How well do first-principles methods describe graphite (C) (P63/mmc)?

### Highest zone-center phonon (calculated without LO-TO splitting)
| source | value | notes |
|---|---|---|
| expt. | 1588 cm⁻¹ | hexagonal graphite, infrared spectroscopy |
| expt. | 1338 cm⁻¹ | polycrystal, UV Raman |
| expt. | 1587 cm⁻¹ | graphite, single crystal, E1u mode, infrared-active |
| rVV10 | 1524 cm⁻¹ | calculated |
| rev-vdW-DF2 | 1566 cm⁻¹ | calculated |
| r2SCAN+rVV10 | 1602 cm⁻¹ | calculated |
| vdW-DF | 1498 cm⁻¹ | calculated |
| vdW-DF-cx | 1598 cm⁻¹ | calculated |
| optB88-vdW | 1575 cm⁻¹ | calculated |
| vdW-DF3-opt1 | 1582 cm⁻¹ | calculated |
| GFN1-xTB (tight binding) | 1505 cm⁻¹ | calculated |
| LDA | 1610 cm⁻¹ | calculated |

### Lattice constant c
| source | value | notes |
|---|---|---|
| expt. | 6.73 Å | graphite |
| expt. | 6.7 Å | hexagonal |
| expt. | 6.697 Å | graphite |
| PBE+D3 | 6.742 Å | calculated |
| r2SCANh | 7.09 Å | calculated |
| SCAN | 6.958 Å | calculated |
| r2SCAN | 7.058 Å | calculated |
| BEEF-vdW | 7.405 Å | calculated |
| rev-vdW-DF2 | 6.613 Å | calculated |
| r2SCAN+D4 | 6.752 Å | calculated |
| r2SCAN0 | 7.118 Å | calculated |
| HSEsol | 7.257 Å | calculated |
| LDA | 6.651 Å | calculated |
| r2SCAN+D3 | 6.732 Å | calculated |
| revPBE+D3 | 6.413 Å | calculated |
| PBEsol | 7.283 Å | calculated |
| HSE06+D3 | 6.761 Å | calculated |

### Shear modulus
| source | value | notes |
|---|---|---|
| expt. | 9.7 GPa | graphite, polycrystal, 298 K, isotropic graphite, extrapolated to zero porosity |
| LDA | 117 GPa | calculated |
| GFN1-xTB (tight binding) | 110.4 GPa | calculated |
| rev-vdW-DF2 | 116.5 GPa | calculated |
| rVV10 | 114 GPa | calculated |
| r2SCAN+D4 | 119 GPa | calculated |
| optB88-vdW | 119 GPa | calculated |
| r2SCAN+rVV10 | 121 GPa | calculated |

### C12
| source | value | notes |
|---|---|---|
| expt. | 180 GPa | graphite, single crystal, 293 K |
| expt. | 139 GPa | single crystal, 300 K |
| optB88-vdW | 186.3 GPa | calculated |
| GFN1-xTB (tight binding) | 336.5 GPa | calculated |
| rev-vdW-DF2 | 189.4 GPa | calculated |
| LDA | 209.6 GPa | calculated |
| r2SCAN+rVV10 | 191 GPa | calculated |

### Heat capacity at 300 K
| source | value | notes |
|---|---|---|
| expt. | 8.53 J/(mol K) | heat capacity, graphite, 298 K |
| expt. | 2.04 cal/(mol K) | heat capacity, graphite, 298 K |
| r2SCAN+rVV10 | 8.5 J/(K mol C) | calculated |

### Band gap
| source | value | notes |
|---|---|---|
| expt. | 0.0 eV | graphite, 0 K |
| HISS | 0.00 eV | calculated |
| rSCAN | 0.00 eV | calculated |
| LDA | 0.00 eV | calculated |
| r2SCAN+D3 | 0.00 eV | calculated |
| LAK | 0.00 eV | calculated |
| LDA (VWN) | 0.00 eV | calculated |
| r2SCAN | 0.00 eV | calculated |
| optB86b-vdW | 0.00 eV | calculated |
| WC | 0.00 eV | calculated |
| PBE | 0.00 eV | calculated |
| PBEsol | 0.00 eV | calculated |
| rev-vdW-DF2 | 0.00 eV | calculated |
| HSE06 | 0.00 eV | calculated |
| mTASK | 0.00 eV | calculated |